Computed values

half-Heusler HfIrBi by PET-OMAD-S (machine-learned potential) (remark: without LO-TO splitting) → highest phonon wavenumber at q = 0 (without LO–TO splitting) 149 cm^-1
La6Mg3Zn in P21/m, no. 11 by DFT-r2SCAN → computed band gap E_g 0.00 eV
Tl3SbS3 in R3m, no. 160, hole carriers by r2SCAN + spin-orbit coupling (remark: The undoped crystal's own electrons and holes change the coefficient by 10 μV/K or more up to 10¹⁸ per cm³ at 900 K, and the second set's often at heavier doping and lower temperature too. Those values hang on the gap, and on giving electrons and holes the same relaxation time. r2SCAN usually makes a gap too narrow. HSE06 gives these bands a gap of 1.58 eV) → thermopower S with 1e+18 carriers/cm³ at 900 K 742 uV/K, thermopower S with 1e+19 carriers/cm³ at 900 K 557 uV/K, thermopower S with 1e+20 carriers/cm³ at 900 K 362 uV/K, thermopower S with 1e+21 carriers/cm³ at 900 K 185 uV/K
InAlBi2 in Pna21, no. 33 by r2SCAN+rVV10 → volume per atom 34.7 Å3/atom
a-Sn0.61Ga0.18In0.12Zn0.09O1.76 by DFT-r2SCAN (remark: a learned potential made the glass) → static dielectric constant 14.122
YPt2Ge3 in C2/m, no. 12 by DFT-r2SCAN → absorption cross section per particle volume (C_abs/V) for a small sphere immersed in water, 400 to 700 nm 13 μm²/μm³, absorption cross section per particle volume (C_abs/V) for a small sphere immersed in water, 700 to 1350 nm 4.5 μm²/μm³
Mg4Ir2In5 in P2/m, no. 10 by DFT-r2SCAN → 5d orbital population per Ir atom (occupied states) 8.5, centre of gravity of the occupied Ir 5d states with respect to the Fermi energy -2.30 eV, 5s orbital population per In atom (occupied states) 1.3, centre of gravity of the occupied In 5s states with respect to the Fermi energy -5.38 eV, 5p orbital population per In atom (occupied states) 2.3, centre of gravity of the occupied In 5p states with respect to the Fermi energy -3.19 eV
Ba2Ta2O7(001) slab in I4/mmm, no. 139 by band alignment in G0W0 (on r2SCAN's bands) → ionisation energy of the most stable surface (G₀W₀) 4.46 eV, surface electron affinity χ at the G_0W_0 level 0.36 eV
Mg2Ge2PSb2As in C2, no. 5 by DFT-r2SCAN → electron effective mass 0.11 m_e
SrSc2Se4 in Cmcm, no. 63 by r2SCAN+rVV10 → distance to the convex hull 29 meV per atom, cohesive energy 5.12 eV atom⁻¹, density ρ 4.78 g/cm^3
In4GaB2As7 in Imm2, neutral B vacancy, 28-atom cell, from the pure elements by DFT-r2SCAN → E_f 0.46 eV
DyNi(SO4)(OH)3 in Pnma, no. 62, at 300 K by r2SCAN+U → phononic part of the thermal conductivity 1.4 W m⁻¹ K⁻¹, k_L (no isotope scattering) 1.4 W m⁻¹ K⁻¹, lattice thermal conductivity at a grain size of 100 nm 1.2 W m⁻¹ K⁻¹, lattice thermal diffusivity 0.57 mm²/s, isochoric volumetric heat capacity 2.47 MJ/(m³ K)
SrB5O7F3 in Cmc21, no. 36 by r2SCAN + spin-orbit coupling → spin-orbit-induced spin splitting in the valence band 0.00 meV, spin-orbit-induced spin splitting in the conduction band 0.00 meV
La3Pd2Zn2Si4 in Immm, no. 71 by DFT-r2SCAN → average Bader charge of La 1.49 e, average Bader charge of Pd -0.79 e, average Bader charge of Zn -0.44 e, average Bader charge of Si -0.50 e
BaCoGe in C2/m, no. 12 by DFT-r2SCAN → ρλ along the worst axis 244 ×10⁻¹⁶ Ω m²
Mn4CrSe8 in R-3m, no. 166 by DFT-r2SCAN → site-resolved magnetic moment (Cr) 3.23 Bohr magnetons
Y12Cu6Ga in Im-3, no. 204 by DFT-r2SCAN → Y 4d projected DOS at the Fermi level (states/eV per Y atom) 0.49, Cu 3d projected DOS at the Fermi level (states/eV per Cu atom) 0.068, Ga 4s projected DOS at the Fermi level (states/eV per Ga atom) 0.020, Ga 4p projected DOS at the Fermi level (states/eV per Ga atom) 0.18
B2 FeRh in Pm-3m by r2SCAN + spin-orbit coupling → orbital contribution to the Fe magnetic moment with spins oriented along the a axis 0.059 Bohr magnetons, orbital contribution to the Rh magnetic moment with spins oriented along the a axis 0.055 Bohr magnetons
interface of InAsP (P fraction 0.625) with GeSn (Sn fraction 0.125) on a (110) In0.375Ga0.625As substrate by HSE06 + spin-orbit coupling (remark: this method failed a lab check: barrier for electrons) → barrier height for electrons going from the first layer to the second layer -0.173 eV
Sn2PtS3Se3 in P3m1, no. 156, +0.5% uniaxial strain along [1-100] by r2SCAN+D3(BJ) → volume per atom 23.0 Å3/atom
KZnGaAs2 in Pnma, no. 62 by HSE06+D3 → magnetic moment per atom 0.00 μB per atom
La3Al2Si2 in Immm, no. 71 by DFT-r2SCAN → principal EFG component V_zz at the Al site 0.61 ×10²¹ V/m², asymmetry parameter η of the Al EFG tensor 0.53, Al quadrupolar coupling constant C_Q (absolute value) 2.16 MHz, highest Al NQR frequency 0.618 MHz, principal EFG component V_zz at the Si site -0.99 ×10²¹ V/m², asymmetry parameter η of the Si EFG tensor 0.23
Ba3Au2 in R-3m, no. 166 by r2SCAN+rVV10 → absorption cross section per particle volume (C_abs/V) for a small sphere immersed in water, 400 to 700 nm 68 μm²/μm³, absorption cross section per particle volume (C_abs/V) for a small sphere immersed in water, 700 to 1350 nm 6.2 μm²/μm³
La2Pd3Ge2 in C2/m by DFT-r2SCAN → plasma frequency ω_p 3.53 eV, rms electron group velocity at E_F 4.83 ×10⁵ m/s, ρ_0 × λ 19.8 ×10⁻¹⁶ Ω m², smallest intraband plasma frequency 2.29 eV, maximum plasma frequency 4.79 eV, ρλ along the most favorable axis 11.2 ×10⁻¹⁶ Ω m²
ZnSiAsP(001) slab in I212121, no. 24, half a plane of As termination above ZnSi, from the bulk band edges by DFT-HSE06 → surface IP 5.86 eV
NaTl3Cl6 in P21/c by DFT-HSE06 → computed smallest direct gap 2.81 eV, computed E_g (with SOC) 2.75 eV, computed spin-orbit-corrected direct band-gap energy 2.82 eV
Zr2PdPtSn2 in Pm, no. 6 by DFT-r2SCAN → electron density-of-states effective mass 0.78 m_e, effective density of states for electrons at T = 300 K 1.7e+19 cm^-3, E_CB2 − E_CB1 0.15 eV, hole mass 0.82 m_e, hole density-of-states effective mass 2.5 m_e, effective DOS N_v (T = 300 K) 1e+20 cm^-3
LiAg2SbCl6 in R3, no. 146 by CAM-B3LYP → computed band gap E_g 6.78 eV
Al3BC in P63/mmc, no. 194 by r2SCAN + spin-orbit coupling (remark: The undoped crystal's own electrons and holes change the coefficient by 10 μV/K or more up to 10¹⁸ per cm³ at 600 K and up to 10¹⁹ at 900 K, and the second set's often at heavier doping and lower temperature too. Those values hang on the gap, and on giving electrons and holes the same relaxation time. r2SCAN usually makes a gap too narrow. HSE06 gives these bands a gap of 0.99 eV) → S (undoped, 600 K) -222 uV/K, S (undoped, 900 K) -155 uV/K
Mn2Ru4GaGe in R-3m, no. 166 by DFT-r2SCAN → 3d orbital population per Mn atom (occupied states) 5.5, centre of gravity of the occupied Mn 3d states with respect to the Fermi energy -2.86 eV, 4d orbital population per Ru atom (occupied states) 7.5, centre of gravity of the occupied Ru 4d states with respect to the Fermi energy -2.67 eV, 4s orbital population per Ga atom (occupied states) 1.1, centre of gravity of the occupied Ga 4s states with respect to the Fermi energy -7.47 eV
hexagonal ReB2 in P63/mmc, no. 194 by HSE06+D3 → Debye temperature θ_D 785 K [measured: Debye temperature 731 K (hexagonal ReB2 type, 295 K, from elastic constants, resonant ultrasound spectroscopy)]
Mg2AgAu2 in P4/mbm, no. 127 by DFT-r2SCAN → width of the energy range where the principal components of Re ε differ in sign 0.00 eV, mean imaginary part of the interband dielectric function from 800 to 2500 nm 42